Task: estimate the DFT-HSE06 result for C₁₆H₁₃FO₃S (#2).
Answer: theoretical minimum direct energy gap 4.31 eV and theoretical Eg^SOC 4.25 eV

Task: estimate the DFT-HSE06 result for α-PdCl₂.
Answer: theoretical minimum direct energy gap 2.84 eV and theoretical Eg^SOC 2.33 eV

Task: estimate the DFT-HSE06 result for Fr₂PuCl₆ (#164).
Answer: theoretical minimum direct energy gap 2.89 eV

Q: What does DFT-HSE06 give for Cs₂Al₂As₂O₇ (#44)?
A: The theoretical minimum direct energy gap is 4.94 eV and the theoretical Eg^SOC is 4.85 eV.

Q: What does r2SCAN+rVV10 give for TlPbHgCl5 (C2/c)?
A: The theoretical minimum direct energy gap is 2.88 eV and the theoretical Eg^SOC is 2.77 eV.

Task: estimate the r2SCAN+rVV10 result for CH5O3P (P21/c).
Answer: theoretical minimum direct energy gap 6.83 eV

Q: What does DFT-HSE06 give for Li₈ZrO₆ (#148)?
A: The theoretical minimum direct energy gap is 6.90 eV and the theoretical Eg^SOC is 6.64 eV.

Q: What does DFT-HSE06 give for Ba3MgTiWO9 (P63mc)?
A: The theoretical minimum direct energy gap is 4.34 eV, the theoretical Eg^SOC is 4.29 eV and the theoretical direct gap Eg,dir with spin-orbit coupling included is 4.29 eV.

Q: What does DFT-HSE06 give for CaEuNBr (#160)?
A: The theoretical minimum direct energy gap is 1.52 eV.

Task: estimate the r2SCAN+U result for NiFeSiO₄ (#62).
Answer: theoretical minimum direct energy gap 2.48 eV

Task: estimate the DFT-HSE06 result for C₁₅H₁₅Cl₅Cu₅N₃S₃ (#8).
Answer: theoretical minimum direct energy gap 2.70 eV and theoretical Eg^SOC 2.57 eV

Q: What does DFT-HSE06 give for marcasite-type RuSb2 (Pnnm)?
A: The theoretical minimum direct energy gap is 0.90 eV.
As measured, RuSb2 (Pnnm) has a smallest direct gap of 0.79 eV (orthorhombic marcasite-type, single crystal, along c, infrared reflectivity).